compound	symmetry	theory	incompressibility [GPa]	measured
Au5MgY4	P4/mmm	DFT (r2SCAN)	91	-
BaAs2O6	C2/c	DFT (r2SCAN)	69	-
AgSn2Te3	P-3m1	r2SCAN+rVV10	54	-
Cu2RbSe4Ta	Ama2	r2SCAN+rVV10	26	-
BaSrZn2O2Se2	P3m1	DFT (r2SCAN)	59	-
STeTi	P3m1	r2SCAN+rVV10	33	-
Co6Ga5Nb	Cmmm	DFT (r2SCAN)	180	-
GeVZr	P4/nmm	DFT (r2SCAN)	138	-
AgAsLi2	Cmcm	r2SCAN+rVV10	41	-
O3SiSn	P2/c	DFT (r2SCAN)	44	-
magnesite (MgCO3)	R-3c	LAK, Reuss's bound, as under hydrostatic pressure	119	bulk modulus 114 GPa (magnesite, single crystal, 298 K, adiabatic)
BiCoSb	Pmn2_1	DFT (r2SCAN)	96	-
NaZnAs	P4/nmm	r2SCAN+rVV10	46	-
BaLaPd2Ga2	P-3m1	DFT (r2SCAN)	61	-
CrO6Tm3	R-3	DFT (r2SCAN)	176	-
GaInO5Zn2	P6_3/mmc	DFT (r2SCAN)	173	-
MgRh6As4	P-6m2	DFT (r2SCAN)	191	-
BC4LiO8	Pnma	DFT (r2SCAN)	19	-
Ti4Ga2AlGe5	I-4m2	DFT (r2SCAN)	118	-
Ir2AgRh3Ni2Al8	Amm2	MACE-MPA-0 (machine-learned potential)	183	-
Bi2Li3Y	P-3m1	DFT (r2SCAN)	42	-
Ba2O3Sr	Fddd	DFT (r2SCAN)	80	-
ScMgTiB6	P6mm	DFT (r2SCAN)	194	-
CoCrCuF6	P-31c	r2SCAN+U	73	-
LiO4Pd3	Pmmm	DFT (r2SCAN)	140	-
NaO6Sr3Ta	R-3c	DFT (r2SCAN)	102	-
AlPd4Y5	P4/mmm	DFT (r2SCAN)	88	-
Rh12Sn7Sr2	P-6	DFT (r2SCAN)	140	-
SSe3Sn2	Pmn2_1	r2SCAN+rVV10	33	-
MoTe2	P6_3mc	r2SCAN+rVV10	38	MoTe2 (P63/mmc): bulk modulus 39.41 GPa (powder, synchrotron X-ray diffraction in a diamond anvil cell)
GaMgTm	P-62m	DFT (r2SCAN)	68	-
FeMo2S4	C2/c	DFT (r2SCAN)	101	-